First-principles data

* orthorhombic SrCaSi [Pnma, no. 62]: r2SCAN+rVV10 V/N 29.9 A^3/atom [measured: volume = 30.63 Å³/atom (diffraction)]
* Zr2NbB6 [P6/mmm]: r²SCAN Zr-site V_zz 3.61 ×10²¹ V/m², electric field gradient asymmetry η at the zirconium nucleus 0.00, Zr quadrupolar coupling constant C_Q (absolute value) 15.4 MHz, highest nuclear quadrupole resonance frequency of zirconium 4.61 MHz, Nb-site V_zz 5.89 ×10²¹ V/m², electric field gradient asymmetry η at the niobium nucleus 0.00
* triclinic C28H32Cl2MnN8O2 [P-1, no. 2]: r2SCAN with spin–orbit coupling spin magnetisation 0.08 T
* triclinic NbSe2IBr [P-1, no. 2]: HSE06 calculated direct gap E_g^dir 1.82 eV, calculated E_gap with SO coupling 1.77 eV, calculated SOC-corrected minimum direct gap 1.80 eV
* monoclinic Cs2KRh(CN)6 [P21/c, no. 14]: r2SCAN shifted to the HSE06 gap long-wavelength limit of the optical refractive index n_∞ 1.60, clamped-ion dielectric permittivity ε(∞) 2.57, refractive index n (λ = 589 nm) 1.62, optical birefringence (λ → ∞) 0.008, Δn at 589 nm 0.008, Abbe number V_d 47
* orthorhombic Y4IrSi3 [Pmm2, no. 25]: r²SCAN plasma energy ħω_p 2.69 eV, root mean square (RMS) electron velocity on the Fermi surface 3.17 ×10⁵ m/s, ρ_0λ product 23.6 ×10⁻¹⁶ Ω m², ħω_p,min 1.78 eV, largest principal plasma frequency 3.72 eV, ρλ product along the best axis 13.2 ×10⁻¹⁶ Ω m²
* auricupride (AuCu3), Ga-on-Cu substitution (GaCu), 1 in 24: PBEsol substitution energy E_sub -0.38 eV
* rhombohedral Co4Ge3Sb6Te3 [R-3, no. 148]: r²SCAN V/N 22.1 A^3/atom
* orthorhombic Li2B3O4F3 [P212121, no. 19]: r²SCAN largest linear electro-optic coefficient 0.34 pm/V, max. electro-optic FOM (n³r) 0.95 pm/V, max. EO figure of merit n³r/ε_r (ε_r parallel to the field) 0.22 pm/V
* orthorhombic SrAg6Al6 [Immm, no. 71]: r²SCAN C11 133 GPa, C12 60.2 GPa, C13 57.1 GPa, C22 167 GPa, C23 41.2 GPa, C33 152 GPa
* tetragonal CrMnPt6 [P4/mmm, no. 123], +1% biaxial strain in the (110) plane: r²SCAN (remark: doubtful) strain energy E_s 3.231 meV/atom
* tetragonal HfTiN2 [I41/amd, no. 141], (001) face, 4.4 Å film: r2SCAN+rVV10 mean density of states in a window of roughly ±0.2 eV centred on E_F 0.517 states/eV per atom
* orthorhombic TiRu2RhAl2 [Cmmm, no. 65], +2.4% uniaxial strain along [010], other dimensions held: PBEsol wavenumber of the lowest-lying optical phonon at the Brillouin zone centre (negative if imaginary) 125.8 cm^-1
* InTe [Fm-3m], -3% uniaxial strain along [111], other dimensions held: CHGNet 0.3.0 (machine-learned potential) strain energy E_s 3.094 meV/atom, σ_uniaxial (tensile > 0) -1.110 GPa
* trigonal Ag2Sc2ZrS6 [P-31m, no. 162]: r²SCAN root mean square atomic displacement (S, ∥ c, 298 K) 0.098 Å, root-mean-square displacement of sulfur perpendicular to the c axis at 298 K 0.091 Å
* interstitial O at the TiSi(101)/Si(001) interface, 1.69×10¹⁴ per cm²: r²SCAN (remark: another sort of site lies lower; an idealized interface; this method failed its lab check) electron SBH 0.37 eV, hole Schottky barrier height 0.41 eV
* orthorhombic CuInZrSe3 [Cmcm, no. 63], p-type carriers: r2SCAN with spin–orbit coupling (remark: The undoped crystal's own electrons and holes change the coefficient by 10 μV/K or more up to 10¹⁹ per cm³ at 600 K and up to 10²⁰ at 900 K, and the second set's often at heavier doping and lower temperature too. Those values hang on the gap, and on giving electrons and holes the same relaxation time. r2SCAN usually makes a gap too narrow. HSE06 gives these bands a gap of 0.78 eV) maximum PF/τ at 300 K with a Seebeck coefficient of at least 100 μV/K in magnitude 8.5 ×10¹⁰ W/(m K² s)
* Fr4SeCl2 [Cmmm]: r²SCAN elastic shear modulus 3 GPa, Young's modulus of elasticity 9 GPa
* scandium(0001) contact to platinum diselenide monolayer: r2SCAN+rVV10 (remark: the sheet didn't stay whole) work of adhesion W_adh for rigid separation 3.70 J/m^2, out-of-plane spacing between the 2D layer and the electrode 1.96 Å, WF of the contact 3.65 eV, ΔE_vac on adding the sheet 1.44 eV
* rhombohedral Bi2SnSe4 [R-3m, no. 166]: r2SCAN+rVV10 elastic shear modulus 23 GPa, Young's modulus of elasticity 56 GPa
* rhombohedral CaBi2S4 [R-3m, no. 166], two-dimensional crystal, 1 layer: r²SCAN (remark: doubtful: it includes the strain energy of another functional's geometry) formation enthalpy -0.98 eV atom⁻¹
* cubic trilithium bismuthide [Fm-3m, no. 225]: r²SCAN electron Fröhlich coupling constant 0.682, polaron binding energy for electrons 20 meV, polaron-renormalized electron effective mass 0.38 m0, mean energy of the longitudinal polar phonons 29 meV
* Sr4Sb6O19 [I23]: r²SCAN Sb 5s electron count per atom (filled states) 0.7, occupied Sb 5s band centre relative to the VBM -8.58 eV, Sb 5p electron count per atom (filled states) 1.1, occupied Sb 5p band centre relative to the VBM -5.11 eV, O 2p electron count per atom (filled states) 5.1, occupied O 2p band centre relative to the VBM -2.70 eV
* tetragonal CuAuCdSiTe4 [I-4, no. 82]: r²SCAN formation enthalpy -0.19 eV atom⁻¹